DFT results

compound; space group; case; method; result; lab value
B2NP; P3m1; -; PET-MAD-S 1.6 (machine-learned potential); bulk modulus B 225 GPa; -
hcp zinc; -; +4.5% equibiaxial strain in (112̄0), other strain components zero; PW91; "electronic density of states near the Fermi level (within about 0.2 eV) 0.234 states/eV per atom; average Fermi velocity 13.10 10⁵ m/s; free-carrier plasma energy averaged over all directions 9.027 eV; directionally averaged resistivity–mean free path product 9.000 10⁻¹⁶ Ω m²"; unstrained Zn (P63/mmc): plasma energy = 10 eV
kieserite-type MgSeO₄·H₂O; C2/c; -; DFT (PBEsol); net magnetic moment μ 0.00 Bohr magnetons per atom; -
palladium ditelluride; P3̄m1; biaxially strained by +1.2% in the (0001) plane; DFT (PBEsol); calculated energy gap 0.00 eV; unstrained PdTe2 (P-3m1): band gap = 0 eV (a metal, no gap)
MgLi₂O₂; P3̄m1; -; DFT-LDA; calculated smallest direct gap 5.280 eV; -
Sr₂AlVO₆; Fm3̄m; -; CHGNet 0.3.0 (machine-learned potential); softest optical mode frequency at q = 0 (negative if unstable) 97.63 cm-1; -
rhombohedral lanthanum aluminate; R3̄c; under 3 GPa pressure; HSE06@PBE; calculated smallest direct gap 5.726 eV; LaAlO3 (R-3c) at ambient pressure: band gap = 5.6 eV (single crystal, optical measurement)
Ga₂Al₂P₃Cl₃; -; thin film exposing the (100) face, around 10 Å in thickness, indices relative to the ordered structure's axes, outermost P exchanged for As; DFT-LDA; ionization energy 5.47 eV; -